formula	symmetry	case	functional	volume [Å³ per atom]	experiment
Y₁₀Pt₅Bi	#125	-	BEEF-vdW	26	-
KNpF₄	#65	-	r2SCAN meta-GGA	17	-
Ba3Bi2Se6	C2/m	-	r2SCAN+rVV10	32	-
PtS2	R-3m	-	r2SCAN+D4	20	PtS2 (P-3m1): volume 18.26 Å³/atom (diffraction)
In₅N₃As₂	#166	-	DFT (PBEsol)	16	-
Hf3ZrCo	Cmmm	-	r2SCAN meta-GGA	20	-
VW₂	#11	-	PET-OMat-S (machine-learned potential)	15	-
MgHfP₂	#166	-	DFT-LDA	18	-
Sc₂NiPdSb₂	#6	-	r2SCAN meta-GGA	20	-
YCuIn5	P4/mmm	-	DFT (PBEsol)	22	-
Ba₈Ag₂Au₃	#65	-	r2SCAN meta-GGA	40	-
Pd₂MnAl	#123	-	r2SCAN meta-GGA	15	-
ZnSO₄	#216	-	r2SCAN meta-GGA	20	ZnSO4 (Pnma): volume 11.55 Å³/atom (diffraction)
RbInI₄O₁₂	#5	(001)-plane biaxial strain: -0.5%	DFT (PBEsol)	17	-
MnGeAs₂	#122	-	revPBE+D3	22	-
FeB-type LaSi	#62	-	r2SCAN0	26	volume 25.16 Å³/atom (diffraction)